Calculated properties

Compound & Symmetry & System & Functional & Result & experiment \\
\hline
Ag2S4SiZn & #7 & uniaxially strained by -3% along [001], zero transverse strain & GGA-PBEsol & calculated lowest direct bandgap 1.854 eV & unstrained Ag2S4SiZn (Pc): optical gap = 3.28 eV (at an unstated temperature, by diffuse reflectance spectroscopy) \\
Cu2HfSSe2 & C2/m & +2.4% uniaxial strain along [010], other dimensions held & HSE06 & calculated lowest direct bandgap 1.815 eV; total energy per atom referenced to zero strain 3.263 meV atom⁻¹; uniaxial tensile stress (negative in compression) 2.542 GPa & - \\
ordered Mg0.5Zn0.5S0.5Se0.5 & #6 & - & HSE06 & calculated lowest direct bandgap 3.159 eV & - \\
ordered Ga0.8Al0.2P0.4As0.6 & #160 & - & HSE06 & calculated lowest direct bandgap 1.893 eV & - \\
Cs3I2ORb & #71 & ε_biax = +2% in the (001) plane, all other strains zero & HSE06 & calculated lowest direct bandgap 2.024 eV; total energy per atom referenced to zero strain 2.648 meV atom⁻¹; mean biaxial stress (tension positive) 0.444 GPa & - \\
CuAgSb2O4 & P1 & - & B1WC & calculated lowest direct bandgap 2.573 eV & - \\
AuKSe2 & #127 & - & HISS & calculated lowest direct bandgap 2.397 eV & - \\
Rb2NaAgTiSe4 & C222 & at 8 GPa & rMS-RPBEl & calculated lowest direct bandgap 1.342 eV & - \\